Computed values

Task: estimate the r²SCAN result for Dy2(CO3)3 [I2_13, No. 199].
Answer: electric field gradient Vzz at C 2.95 ×10²¹ V/m² and electric field gradient asymmetry η at the carbon nucleus 0.15

Task: estimate the r²SCAN result for KLi2AsS4 [I-42m, No. 121].
Answer: electric field gradient Vzz at K 0.27 ×10²¹ V/m², electric field gradient asymmetry η at the potassium nucleus 0.00, size of the K NMR quadrupolar coupling CQ 0.389 MHz, K NQR frequency ν_NQR (highest line) 0.195 MHz, electric field gradient Vzz at Li 0.144 ×10²¹ V/m² and electric field gradient asymmetry η at the lithium nucleus 0.00

Task: estimate the r²SCAN result for Ca2Pt2Ag [C2/c, No. 15].
Answer: electric field gradient Vzz at Ca 2.37 ×10²¹ V/m², electric field gradient asymmetry η at the calcium nucleus 0.52, size of the Ca NMR quadrupolar coupling CQ 2.34 MHz, Ca NQR frequency ν_NQR (highest line) 0.487 MHz, electric field gradient Vzz at Ag -11.7 ×10²¹ V/m² and electric field gradient asymmetry η at the silver nucleus 0.23

Task: estimate the r²SCAN result for RbPoO2(OH) [P-1, No. 2].
Answer: electric field gradient Vzz at Rb 3.59 ×10²¹ V/m², electric field gradient asymmetry η at the rubidium nucleus 0.39, size of the Rb NMR quadrupolar coupling CQ 11.6 MHz, Rb NQR frequency ν_NQR (highest line) 5.94 MHz, electric field gradient Vzz at Po -80.3 ×10²¹ V/m² and electric field gradient asymmetry η at the polonium nucleus 0.64

Q: What does r²SCAN give for V5GaSi2 [I4/mcm]?
A: The electric field gradient Vzz at Ga is 2.17 ×10²¹ V/m², the electric field gradient asymmetry η at the gallium nucleus is 0.00, the size of the Ga NMR quadrupolar coupling CQ is 8.98 MHz, the Ga NQR frequency ν_NQR (highest line) is 4.49 MHz, the electric field gradient Vzz at Si is 1.70 ×10²¹ V/m² and the electric field gradient asymmetry η at the silicon nucleus is 0.45.

Task: estimate the r²SCAN result for Mg2Zr3NiIr2Al [Amm2, No. 38].
Answer: electric field gradient Vzz at Mg 0.64 ×10²¹ V/m², electric field gradient asymmetry η at the magnesium nucleus 0.77, size of the Mg NMR quadrupolar coupling CQ 3.06 MHz, Mg NQR frequency ν_NQR (highest line) 0.841 MHz, electric field gradient Vzz at Ni 2.10 ×10²¹ V/m² and electric field gradient asymmetry η at the nickel nucleus 0.69

As measured, BaCrO4 (Pnma) has a field gradient asymmetry of 0.16 (for Cr, at room temperature, by nuclear magnetic resonance, on a powder).
Q: What does r²SCAN give for BaCrO4 [Pnma]?
A: The electric field gradient Vzz at Ba is 8.80 ×10²¹ V/m², the electric field gradient asymmetry η at the barium nucleus is 0.47, the size of the Ba NMR quadrupolar coupling CQ is 50.2 MHz, the Ba NQR frequency ν_NQR (highest line) is 26.0 MHz, the electric field gradient Vzz at Cr is -1.54 ×10²¹ V/m² and the electric field gradient asymmetry η at the chromium nucleus is 0.21.

Task: estimate the r²SCAN result for Hf3Zr3NbN8 [R-3m, No. 166].
Answer: electric field gradient Vzz at Hf 2.49 ×10²¹ V/m², electric field gradient asymmetry η at the hafnium nucleus 0.33, size of the Hf NMR quadrupolar coupling CQ 203 MHz, Hf NQR frequency ν_NQR (highest line) 43.0 MHz, electric field gradient Vzz at Zr -1.00 ×10²¹ V/m² and electric field gradient asymmetry η at the zirconium nucleus 0.12